First-principles data

| Crystal | Symmetry | Case | Method | Remark | Result | observed |
|---|---|---|---|---|---|---|
| AgInS$_2$ (silver indium sulfide) | R$\bar{3}$m, no. 166 | (10$\bar{1}$4) slab, top layer AgInS$_2$, then AgInS$_2$ | DFT-r2SCAN | - | vertical relaxation of surface silver (negative towards the centre of the slab) -0.16 Å; vertical relaxation of surface indium (negative towards the centre of the slab) -0.14 Å | - |
| Cl4 Cs2 O2 Pu1 | C2/m, no. 12 | - | r2SCAN+rVV10 | - | electron effective mass m$_e$* along the b direction 6.5 m_0; electron effective mass along the c axis 35 m_0 | - |
| MnVI6 | C2/m | - | r2SCAN+U+rVV10 | - | size of the V NMR quadrupolar coupling C$_Q$ 8.02 MHz; highest NQR transition frequency for V 1.65 MHz | - |
| C1 Nb2 Si1 | P6$_3$/mmc, no. 194 | - | DFT-r2SCAN | - | length of lattice vector a 3.229 Å; unit-cell edge length c 12.33 Å | - |
| Au$_3$In$_2$Ge (gold indium germanide) | Cmc2$_1$, no. 36 | - | DFT-r2SCAN | - | width of the hyperbolic frequency range 0.00 eV; avg. Im ε$_{inter}$ for λ from 800 to 2500 nm 74 | - |
| N1 S3 Y3 | Pnma, no. 62 | - | DFT-r2SCAN | - | m*$_{DOS}$ (electrons) 0.68 m_0; N$_c$ at 300 K 1.4e+19 cm^-3; energy distance from the lowest conduction band to the next 0.26 eV; m$_h$ 1.4 m_0; hole density-of-states effective mass 1.8 m_0; effective density of states in the valence band at 300 K 6.3e+19 cm^-3 | - |
| α-KAlH$_4$ | - | - | DFT-r2SCAN | - | upper limit of the phonon spectrum 1849 cm⁻¹; maximum longitudinal phonon frequency at the Gamma point 1849 cm⁻¹; phonon band centre 701 cm⁻¹; Debye characteristic temperature from the first moment of the phonon spectrum 1345 K; largest gap in the phonon spectrum 832 cm⁻¹; zero-point energy (ZPE) 130.4 meV per atom | - |
| YAu$_5$Al$_2$ intermetallic | Immm, no. 71 | - | DFT-r2SCAN | - | DOS(E$_F$) 0.32 per eV per atom | - |
| Ca$_2$GaSi$_3$ (calcium gallium silicide) | Fmmm, no. 69 | - | DFT-r2SCAN | - | Bader partial charge averaged over Ca sites 1.35 e; Bader partial charge averaged over Ga sites -0.51 e; Bader partial charge averaged over Si sites -0.73 e | - |
| wurtzite CdSe | P6$_3$mc, no. 186 | Ag incorporated on the Cd sublattice (AgCd) | DFT-HSE06 | further charges may be stable | charge-state transition level (0/-1) referenced to the VBM 0.42 eV; charge-state transition level (0/-1) under the CBM 1.16 eV | - |
| BaAg2 | Cmmm | - | MACE-MPA-0 (machine-learned potential) | - | Θ$_D$ (elastic) 162.2 K | - |
| Zn$_3$InGaO$_6$ (zinc indium gallium oxide) | R3m, no. 160 | - | DFT-r2SCAN | - | percent expansion of the a axis for 1% volume expansion 0.34; linear strain along c (%) per 1% increase in volume 0.33 | - |
| Ta2WAl | P4/mmm | neutral Ta-on-W antisite, 32-atom cell | DFT-r2SCAN | - | mean outward relaxation of the nearest neighbours around the defect 0.010 Å; largest host-atom relaxation distance 0.019 Å | - |
| Sr$_4$MnP$_4$ (strontium manganese phosphide) | P4$_2$/nmc, no. 137 | - | r2SCAN+rVV10 | - | magnetic moment per atom 0.3 μ_B/atom | - |
| TlHgV2Br8 | P1 | - | DFT-HSE06 | - | maximum magnitude of the atomic-sphere moment μ(V) 1.73 μB; maximum magnitude of the atomic-sphere moment μ(Hg) 0.36 μB | - |
| C10H6O6 | C2/c | at 6 GPa | r2SCAN+D3(BJ) | - | mean atomic volume 8 Å^3/atom | C10H6O6 (C2/c) at ambient pressure: volume 10.47 Å³/atom (296 K, diffraction) |